We ran r2SCAN on monoclinic Ca<sub>3</sub>Ga<sub>2</sub>Sn<sub>4</sub> (C2/m, #12) and found that its Ca 3d contribution to N(E<sub>F</sub>) in states per eV per Ca atom is 0.14, its Ga 4s contribution to N(E<sub>F</sub>) in states per eV per Ga atom is 0.096, its Ga 4p contribution to N(E<sub>F</sub>) in states per eV per Ga atom is 0.12, its Sn 5s contribution to N(E<sub>F</sub>) in states per eV per Sn atom is 0.034 and its Sn 5p contribution to N(E<sub>F</sub>) in states per eV per Sn atom is 0.18.

Experiment gives Nb2O5 (C2/m) a volume of 14.64 Å³/atom (diffraction). When R-Nb<sub>2</sub>O<sub>5</sub> (C2/m, #12) is calculated with LDA, the cell volume per atom is 14.0 Å^3/atom.

We ran PBEsol on tetragonal Sr<sub>2</sub>Ir<sub>2</sub>GaGe (P4mm, #99) and found that its resistivity ρ at 300 K is 35.1 μΩ cm.

When tetragonal Sc<sub>3</sub>TaCo<sub>4</sub> (P4/mmm, #123) is calculated with r2SCAN, the magnetization is 0.22 T and the electron spin polarisation at ε<sub>F</sub> is 65 %.

When non-crystalline Sb<sub>47</sub>S<sub>53</sub> is calculated with r2SCAN (remark: a learned potential made the glass), the static dielectric constant is 17.613.

When a H interstitial (H<sub>i</sub>) in monoclinic WO<sub>3</sub> (P2<sub>1</sub>/c, #14) is calculated with r2SCAN, against HSE06's band edges, the formation energy of interstitial H⁺ with the Fermi level at the valence band maximum (H<sub>2</sub> gas reference) is -2.52 eV.

When orthorhombic Sr<sub>3</sub>Pd (Cmcm, #63) is calculated with r2SCAN+rVV10, the reflectivity at 450 nm is 41 %, the reflectivity at 550 nm is 57 %, the reflectivity at 633 nm is 64 % and the reflectivity at 650 nm is 65 %.

We ran r2SCAN+rVV10 on Cr2Mo2Te5 (P-1) and found that its mass density is 7.00 g/cm3, its formation energy with respect to competing phases is 20 meV/atom, its cohesive energy of the solid is 3.91 eV per atom and its D(E<sub>F</sub>) is 0.35 per eV per atom.

When SrCo2Br6 (C2/c) is calculated with r2SCAN+U+rVV10, the mean atoms-in-molecules (AIM) charge on Sr is 1.61 e, the mean atoms-in-molecules (AIM) charge on Co is 1.10 e and the mean atoms-in-molecules (AIM) charge on Br is -0.63 e.

We ran HSE06 on monoclinic MnPt<sub>2</sub>Se<sub>6</sub> (C2/m, #12) and found that its computed minimum vertical gap between the valence and conduction bands is 0.40 eV.

When trigonal Sn<sub>3</sub>Pt<sub>2</sub>S<sub>10</sub> (P-3m1, #164) is calculated with r2SCAN+D3(BJ), the cell volume per atom is 21.1 Å^3/atom.

We ran r2SCAN + spin-orbit coupling on holes in the valence band of tetragonal Sn<sub>4</sub>GeTe<sub>5</sub> (I4, #79) (remark: The undoped crystal's own electrons and holes change the coefficient by 10 μV/K or more up to 10¹⁹ per cm³ at 600 K and up to 10²⁰ at 900 K, and the second set's often at heavier doping and lower temperature too. Those values hang on the gap, and on giving electrons and holes the same relaxation time. r2SCAN usually makes a gap too narrow. HSE06 gives these bands a gap of 0.35 eV) and found that its thermopower at 600 K for a doping level of 1e+18 cm⁻³ is 140 uV/K, its thermopower at 600 K for a doping level of 1e+19 cm⁻³ is 296 uV/K, its thermopower at 600 K for a doping level of 1e+20 cm⁻³ is 176 uV/K and its thermopower at 600 K for a doping level of 1e+21 cm⁻³ is 62 uV/K.